compound; symmetry; system; theory; remark; result; experiment
scandium indium plutonium telluride (Sc₂In₃PuTe₆); C2/m; -; HSE06; -; calculated minimum direct band gap 0.40 eV; -
Zn4Al3GaAs4O4; P1; -; PBEsol; -; cell volume per atom 16.3 A^3/atom; -
AlB₂Fe₂ MAB phase; -; under biaxial strain of +2.4% in the (001) plane, other dimensions fixed; PBEsol; -; "D(E) averaged from about 0.2 eV below to about 0.2 eV above EF 0.524 states/eV per atom; spin polarization P close to the Fermi level -18.06 %; largest on-site spin moment 1.239 μB; average in-plane stress (tensile positive) 12.21 GPa"; unstrained AlB2Fe2 (orthorhombic AlB2Fe2 type, Cmmm): ordered moment 1 μB (powder, for Fe, magnetometry)
P213 CoSi(110) on Pnma Ca2Ge(011); -; -; r2SCAN+rVV10; this method failed a lab check: work of separation; interface separation energy 2.06 J/m²; -
strontium nickel silicide (SrNiSi₂); Cmcm; lattice fixed to that of SrNiGe₂; r²SCAN; -; "⟨dNN⟩ 2.599 Å; average distance from the Si site to its first coordination shell 2.460 Å"; -
IKO₆Ru; P312; -; r²SCAN; -; "magnetic moment on the ruthenium atom 1.15 μB; magnetic moment on the oxygen atom 0.07 μB"; -
C₅H₅BBrNO₂; P2₁/c; -; r2SCAN+rVV10; -; conduction-band effective mass 2.50 m_0; -
BeO₄PRb; Pna2₁; -; r²SCAN; -; "hole effective mass along the a axis 2.1 m_0; m*h,b 4.2 m_0; hole effective mass along [001] 22 m_0"; -